crystal & symmetry & case & functional & remark & result & measured \\
\hline
LaPt$_3$Si & P4mm, #99 & - & PBEsol & - & ξ$_{clean}$ 419 nm; electron–phonon coupling constant times mean square phonon energy 153 meV²; London magnetic penetration depth of the defect-free crystal 55 nm; ω$_{log}$ 12.1 meV & - \\
zinc-blende carborundum & - & uniaxially strained by +2.4% along [110] & LDA & doubtful: differences from other cells or methods may come from unequal k-meshes, smearings or other settings & average electron effective mass 0.30 mₑ & unstrained SiC (zincblende, F-43m): electron mass 0.31 m_e \\
CsCrF$_3$ & C2/c, #15 & - & r2SCAN+U & - & density 4.10 g/cm³; decomposition energy ΔE$_d$ (compound minus competing phases) 92 meV/atom & - \\
PbF$_4$ (lead(IV) fluoride) & I4$_1$/amd, #141 & - & r2SCAN+rVV10 & - & shear modulus 31.4 GPa; elastic modulus (E) 81.6 GPa & - \\
rock-salt caesium chloride & Fm$\bar{3}$m, #225 & - & PBE & - & theoretical energy band gap 4.9 eV & CsCl (Pm-3m): band gap 8.3 eV \\
Sc(IO$_3$)$_3$ (scandium(III) iodate) & R$\bar{3}$, #148 & - & r2SCAN+rVV10 & - & heat of formation -1.1 eV/atom & - \\
ordered Hg$_{0.5}$Mg$_{0.5}$Se & R3m, #160 & - & PBEsol & - & elastic modulus C$_{33}$ 72.01 GPa; elastic modulus C$_{44}$ 12.26 GPa; ν (Hill average) 0.367; polycrystalline longitudinal elastic wave velocity v$_l$ 3.431 km s⁻¹; v$_t$ (polycrystal) 1.574 km s⁻¹; Debye characteristic temperature from elastic data 174.8 K & - \\
In$_2$GaAlO$_6$ & R3, #146 & +1.5% (11$\bar{2}$0) biaxial strain & PBE & - & theoretical lowest direct bandgap 2.114 eV & - \\